DFT results

At the PBEsol+D3(BJ) level, antifluorite Mg₂Si (-1.5% biaxial strain in the (001) plane) shows a lowest optical phonon at the zone centre (negative if imaginary) of 287.8 cm⁻¹.
According to DFT-PBEsol, alpha-CaF₂ (+2% biaxial strain in the (111) plane) has a lowest optical phonon at the zone centre (negative if imaginary) of 226.4 cm⁻¹, a mean lattice thermal conductivity at 300 K of 6.922 W/(m K), a lattice thermal conductivity across the c axis at 300 K of 6.460 W/(m K), a lattice thermal conductivity along the c axis at 300 K of 7.846 W/(m K) and a mean lattice thermal conductivity at 300 K with a single isotope of each element of 6.947 W/(m K). Experimentally, unstrained CaF2 (Fm-3m) has a thermal conductivity of 10 W/(m K) (295 K). Experimentally, unstrained CaF2 (cubic, Fm-3m) has a thermal conductivity of 10 W/(m K). Experimentally, unstrained CaF2 (fluorite, Fm-3m) has a thermal conductivity of 9.71 W/(m K).
According to DFT (LDA), rutile RhO₂ (on the lattice of IrO2) has a lowest optical phonon at the zone centre (negative if imaginary) of 145.9 cm⁻¹.
At the CHGNet 0.3.0 (machine-learned potential) level, a free-standing 2D crystal of MoSe₂ (-0.5% biaxial strain in its plane) shows a lowest optical phonon at the zone centre (negative if imaginary) of 121.3 cm⁻¹.
At the DFT-PBEsol level, B3 AlAs (+1.6% uniaxial strain along [001]) shows a lowest optical phonon at the zone centre (negative if imaginary) of 350.3 cm⁻¹, a mean lattice thermal conductivity at 300 K of 72.92 W/(m K), a lattice thermal conductivity across the c axis at 300 K of 71.93 W/(m K), a lattice thermal conductivity along the c axis at 300 K of 74.90 W/(m K) and a mean lattice thermal conductivity at 300 K with a single isotope of each element of 72.92 W/(m K). As measured, unstrained AlAs (F-43m) has a thermal conductivity of 98 W/(m K) (300 K). As measured, unstrained AlAs (zincblende, F-43m) has a thermal conductivity of 0.91 W/(cm K) (300 K).
At the DFT-PBEsol level, trigonal ZrWSi [#156] shows a lowest optical phonon at the zone centre (negative if imaginary) of 132.1 cm⁻¹.
At the DFT (r2SCAN) level, cubic HfIr₃ [#221] (+1.2% biaxial strain in the (001) plane) shows a lowest optical phonon at the zone centre (negative if imaginary) of 126.4 cm⁻¹.
According to PET-OMat-S (machine-learned potential), tetragonal CoGa₂ [#123] has a lowest optical phonon at the zone centre (negative if imaginary) of 105.5 cm⁻¹.